DFT results

We ran GAM on orthorhombic ScCoIr₂B₂ [No. 66] (-2% biaxial strain parallel to (010)) and found that its atomic volume is 11.6 Å³ per atom. We ran r2SCANh on monoclinic HgCd₂ZnSb₄ [No. 4] and found that its atomic volume is 28.1 Å³ per atom. We ran r²SCAN on fluorite-type titanium hydride (-1% [110] uniaxial strain) and found that its atomic volume is 7.1 Å³ per atom. In the lab, unstrained TiH2 (Fm-3m) shows a volume of 7.42 Å³/atom (diffraction). When monoclinic ordered Ni₂Ga₀.₅Al₀.₅ [No. 12] is calculated with r²SCAN, the atomic volume is 11.3 Å³ per atom. When tetragonal CaAg₂Se₄ [No. 88] is calculated with DFT-LDA, the atomic volume is 23.1 Å³ per atom. We ran r2SCAN+SOC on tetragonal W₃TaSi₈ [No. 123] and found that its atomic volume is 13.7 Å³ per atom. When tetragonal MgAg₂Ga₂ [No. 139] is calculated with r²SCAN, the atomic volume is 18.7 Å³ per atom. We ran r2SCAN+U+rVV10 on C4H8K2N4NiO10 [P21/c] and found that its atomic volume is 9.7 Å³ per atom. When hexagonal tricopper arsenide [No. 194] is calculated with r²SCAN, the atomic volume is 12.8 Å³ per atom. In experiments on Cu3As (P-3c1), the volume is 13.48 Å³/atom (diffraction). We ran r²SCAN on tetragonal Tl₂TeBr₆ [No. 128] and found that its atomic volume is 33.9 Å³ per atom. In the lab, it shows a volume of 33.10 Å³/atom (diffraction). We ran SevenNet-0 (machine-learned potential) on tetragonal ordered AlSb₀.₅P₀.₅ [No. 122] and found that its atomic volume is 25.7 Å³ per atom. When tetragonal TiAuGa₂ [No. 123] is calculated with GGA-PBEsol, the atomic volume is 15.7 Å³ per atom.